Computed values

orthorhombic AlOBr (space group Pmmn) by r²SCAN+rVV10 -> V/N 16 Å3/atom
monoclinic K2AgCuCl6 (space group P2_1/c) by r²SCAN+rVV10 -> V/N 24 Å3/atom
monoclinic Fe3S4 (space group C2/m) by r²SCAN+rVV10 -> V/N 17 Å3/atom; vs measured: Fe3S4 (R-3m): volume 17.13 Å³/atom (diffraction)
NaCuTe (space group P4/nmm) by r²SCAN -> V/N 22 Å3/atom; vs measured: volume 22.73 Å³/atom (diffraction)
GaAlN2 (space group P4/mmm) by r²SCAN -> V/N 9 Å3/atom
triclinic BeAl4B2O10 (space group P-1) by r²SCAN -> V/N 8 Å3/atom
monoclinic Bi2ScGaO6 (space group Cm) by r²SCAN+rVV10 -> V/N 13 Å3/atom
monoclinic In2GaAl3P6 (space group Cm) by PET-OMat-S+D3(BJ) (machine-learned potential) -> V/N 22 Å3/atom
hexagonal CdTe, 4.5 GPa by PET-MAD-S 1.6 (machine-learned potential) -> V/N 32 Å3/atom; vs measured: CdTe (F-43m) at ambient pressure: volume 34.01 Å³/atom (diffraction)
monoclinic HgAu2Se2 (space group C2/m) by r²SCAN+rVV10 -> V/N 26 Å3/atom
tetragonal CsPb2Cl5 (space group I4/mcm) by r²SCAN+rVV10 -> V/N 30 Å3/atom; vs measured: volume 30.19 Å³/atom (223 K, diffraction)
cubic Ni3RhAl4 (space group Im-3m) by GGA-PBE -> V/N 13 Å3/atom
monoclinic Ta2Te3 (space group C2/m) by rev-vdW-DF2 -> V/N 26 Å3/atom; vs measured: volume 25.83 Å³/atom (diffraction)
alpha-Mg3Sb2, +1.5% isotropic strain within the (0001) plane by GGA-PBE -> V/N 28 Å3/atom; vs measured: unstrained Mg3Sb2 (P-3m1): volume 26.18 Å³/atom (diffraction)
hexagonal SiC (space group P6_3/mmc) by PET-MAD-S 1.6 (machine-learned potential) -> V/N 8 Å3/atom; vs measured: SiC (51-layer polytype, R3m): volume 10.34 Å³/atom (diffraction)
monoclinic V3Ni4P4 (space group Pm) by r²SCAN -> V/N 12 Å3/atom
orthorhombic Sr5NbN5 (space group Pbcm) by HSE -> V/N 19 Å3/atom; vs measured: volume 19.22 Å³/atom (diffraction)
tetragonal Nb4MoC5 (space group I4/m) by r²SCAN -> V/N 11 Å3/atom
monoclinic Mn2CrHf2N5 (space group P2_1/m) by r²SCAN+rVV10 -> V/N 11 Å3/atom
cubic CaCl2 (space group Pa-3) by r²SCAN+rVV10 -> V/N 25 Å3/atom; vs measured: CaCl2 (Pnnm): volume 28.09 Å³/atom (diffraction)
trigonal TiGe (space group P-3m1) by GGA-PBEsol -> V/N 17 Å3/atom
tetragonal Ba4Ti5P2O9 (space group P4/mmm) by r²SCAN -> V/N 15 Å3/atom
B2 YZn, -3% axial strain in the [001] direction by GGA-PBEsol -> V/N 22 Å3/atom; vs measured: unstrained YZn (Pm-3m): volume 22.90 Å³/atom (diffraction)
monoclinic Tl2CN2 (space group C2/m) by r²SCAN+rVV10 -> V/N 20 Å3/atom
monoclinic Pb(OH)Cl·2H2O (space group P2_1), spin polarization neglected by r²SCAN+rVV10 -> V/N 12 Å3/atom
tetragonal NbTa2VC4 (space group P4/mmm) by GGA-PBEsol -> V/N 11 Å3/atom
tetragonal RbCeCu2F8 (space group I422) by r²SCAN+U -> V/N 15 Å3/atom
tetragonal IrPd (space group P4/mmm) by GGA-PBE -> V/N 15 Å3/atom
trigonal ordered In0.25Ga0.75Te (space group P3m1) by SevenNet-l3i5+D3(BJ) (machine-learned potential) -> V/N 31 Å3/atom
rhombohedral K2MgGeI6 (space group R3) by r²SCAN+rVV10 -> V/N 38 Å3/atom
rock-salt KCl (space group Fm-3m) by GGA-PBE -> V/N 33 Å3/atom; vs measured: volume 30.94 Å³/atom (diffraction)
rhombohedral TaSCl (space group R3m) by GGA-PBE -> V/N 22 Å3/atom